Calculated properties

Within phonons at Γ and the response to a field (r2SCAN+U), Cu<sub>3</sub>AuO<sub>2</sub> (No. 166) (temperature: 900, bands: hse06, carriers: electrons, doping: 19) is found to have a static permittivity, as AMSET was given it of 8.6 and a polar phonon's effective energy of 31 meV.
Within r2SCAN meta-GGA, a (11-20)-oriented surface of Ba<sub>2</sub>LaSbO<sub>6</sub> (No. 148) (terminated by a half layer of O, with O beneath) is found to have a surface energy of 1.0 J/m².
Within r2SCAN meta-GGA, W4SiB (P4/mcc) is found to have a states at Fermi level with spin-orbit coupling of 0.50 per eV per atom and a cohesive energy with spin-orbit coupling of 7.04 eV/atom.
C<sub>16</sub>H<sub>16</sub>CuN<sub>2</sub>O<sub>10</sub> (No. 2) was studied in r2SCAN+rVV10, where its electrons per atom (filled shells, C 2p) equals 2.6, its band centre from the valence band top (filled shells, C 2p) equals -5.59 eV, its electrons per atom (filled shells, O 2p) equals 4.5 and its band centre from the valence band top (filled shells, O 2p) equals -4.48 eV.
C<sub>13</sub>H<sub>12</sub>N<sub>2</sub>O<sub>4</sub>S<sub>2</sub> (No. 2) was studied in r2SCAN+rVV10 shifted to the HSE06 gap, where its refractive index at 589 nm (at 33° from c) equals 1.64, its refractive index at 589 nm (at 58° from a) equals 1.91 and its refractive index at 589 nm (at 19° from b) equals 2.03.
SnGe<sub>4</sub>S<sub>2</sub>Se<sub>3</sub> (No. 160) was studied in DFT (PBEsol), where its lattice constant a equals 3.907 Å, its lattice constant c equals 49.34 Å, its density equals 5.426 g/cm³ and its mean distance to the nearest neighbour equals 2.661 Å.
InGa<sub>3</sub>NP<sub>2</sub>As (No. 25) (-3% isotropic strain within the (001) plane) was studied in CAM-B3LYP, where its calculated band gap equals 3.1 eV.
KYbBr<sub>3</sub> (No. 221) (+0.75% isotropic strain within the (111) plane) was studied in r2SCAN meta-GGA (remark: doubtful), where its hole mass (harmonic mean over directions) equals 1.370 m_e.
Within r2SCAN+U, copper metagermanate (No. 9) is found to have a density of 6.44 g/cm³ and an energy above competing phases of 125 meV/atom. Experimentally, CuGeO3 (Pmma) has a density of 5.11 g/cm³.
Li substituting for Zn (LiZn) in CaZn(CO<sub>3</sub>)<sub>2</sub> (No. 148) was studied in r2SCAN with HSE06 band edges (remark: further charges may be stable), where its emission width at 300 K (electron capture at charge 0) equals 0.81 eV.
InAlSb<sub>2</sub> (No. 122) was studied in r2SCAN+rVV10, where its specific heat at 300 K equals 0.244 J/(g K).
HgGaF<sub>5</sub> (No. 71) was studied in PBEsol+U (remark: doubtful: the result may have an error that comes from the set-up or the analysis), where its mean electron effective mass equals 0.60 electron masses.
Sr<sub>3</sub>Fe<sub>2</sub>CmO<sub>8</sub> (No. 38) was studied in r2SCAN+U, where its mean electron effective mass equals 0.32 electron masses.
Zn<sub>2</sub>Ta<sub>3</sub>O<sub>8</sub> (No. 12) was studied in HSE06 hybrid DFT, where its density of states within about 0.4 eV of the Fermi level equals 0.219 states/eV per atom.
Within r2SCAN meta-GGA, YAgAl (No. 44) (remark: metallic, and in good metals electrons carry most of the heat) is found to have a bulk over shear modulus of 1.79, a longitudinal sound speed of 4.95 km/s, a transverse sound speed of 2.80 km/s, a mean sound speed of 3.12 km/s, a Debye temperature of 334 K and a minimum lattice thermal conductivity of 0.76 W/(m K).
Al on Zr's site in ZrF4 (P21/c) (in the growth that favours it most) was studied in r2SCAN with HSE06 band edges (remark: further charges may be stable), where its formation energy with Fermi level in mid gap equals 1.46 eV.
Hg<sub>6</sub>S<sub>3</sub>SeTe<sub>2</sub> (No. 156) was studied in r2SCAN meta-GGA, where its volume equals 30 Å³ per atom.
scheelite-type zirconium(IV) silicate was studied in r2SCAN meta-GGA, where its shear modulus equals 115 GPa, its Young's modulus equals 298 GPa, its Poisson ratio equals 0.30, its density equals 5.15 g/cm³, its hydrostatic bulk modulus equals 242 GPa and its universal anisotropy index equals 0.26. Measurements on it find a density of 5.16 g/cm³ (reidite, scheelite type). Measurements on ZrSiO4 (phase not stated) find a Young's modulus of 195 GPa (298 K), a Poisson's ratio of 0.25 (298 K) and a bulk modulus of 228 GPa. Measurements on ZrSiO4 (zircon, I41/amd) find a shear modulus of 98.5 GPa (293 K, resonant ultrasound spectroscopy).
Pt<sub>2</sub>SnS<sub>3</sub> (No. 164) was studied in HSE06 hybrid DFT, where its calculated band gap equals 0.0 eV.
FeNi<sub>3</sub>Al<sub>4</sub> (No. 123) (+2.4% biaxial (100) strain at constant perpendicular cell length) was studied in DFT-LDA, where its density of states within about 0.2 eV of the Fermi level equals 0.610 states/eV per atom.
PbIn<sub>2</sub>I<sub>2</sub>Br<sub>2</sub> (No. 12) was studied in r2SCAN+rVV10, where its energy above hull equals 48 meV/atom, its cohesive energy equals 2.74 eV/atom, its density equals 5.41 g/cm³ and its formation energy with spin-orbit coupling equals -0.658 eV/atom.
Cu5Au (P4/mmm) was studied in r2SCAN meta-GGA, where its nearest neighbours (Cu–Cu) equals 2.49 Å and its nearest neighbours (Au–Au) equals 2.70 Å.
Ba3GeO4 (Pmn21) was studied in r2SCAN meta-GGA, where its largest electrons' part of the Pockels coefficient equals 0.57 pm/V.
molybdenum monocarbide (No. 194) was studied in DFT (PBEsol), where its longitudinal speed of sound in a polycrystal equals 7.288 km/s, its transverse speed of sound in a polycrystal equals 3.376 km/s and its elastic Debye temperature equals 498.4 K. In experiments on MoC (phase not stated), the Debye temperature is 620 K.
Within HSE06 hybrid DFT, a defect pair of Si substituting for Hf and W substituting for Hf (SiHf–WHf) in monoclinic hafnium(IV) oxide (No. 14) (remark: some electrons of Si_Hf–W_Hf(-3) may be the host's own; some electrons of Si_Hf(-2) may be the host's own) is found to have a binding energy (positive if they attract) (Si_Hf(-2) + W_Hf(-1) → Si_Hf–W_Hf(-3)) of -0.47 eV.
Within r2SCAN + SOC, RbSeF<sub>5</sub> (No. 62) is found to have a valence spin splitting of 0.00 meV, a valence spin splitting coefficient α of 0.00 eV Å, a conduction spin splitting of 0.00 meV and a conduction spin splitting coefficient α of 0.00 eV Å.
La<sub>3</sub>Ru<sub>2</sub>Ge<sub>3</sub> (No. 12) (-1% isotropic strain within the (010) plane) was studied in r2SCAN+D3(BJ), where its calculated band gap equals 0.0 eV.
LaSrPdAg (No. 38) was studied in HSE03, where its calculated band gap equals 0.0 eV.
Within r2SCAN + SOC, Rb<sub>2</sub>Cu<sub>2</sub>MnS<sub>4</sub> (No. 132) is found to have an orbital moments (spins along c, Cu) of 0.021 μB, an orbital moments (spins along c, S) of -0.003 μB, an orbital moments (spins along a, Cu) of 0.017 μB and an orbital moments (spins along a, S) of -0.002 μB.
Within DFT (PBEsol), Ir substituting for Sn (IrSn) in Sn<sub>2</sub>TiO<sub>4</sub> (No. 135) (1-in-8 replacement) is found to have a substitution energy of 4.4 eV.
Within r2SCAN+U+rVV10, manganese(IV) fluoride (No. 62) is found to have a volume of 13 Å³ per atom.
TiNb<sub>2</sub>B<sub>2</sub> (No. 127) was studied in r2SCAN meta-GGA, where its mean interband ε2 from 800 to 2500 nm equals 30.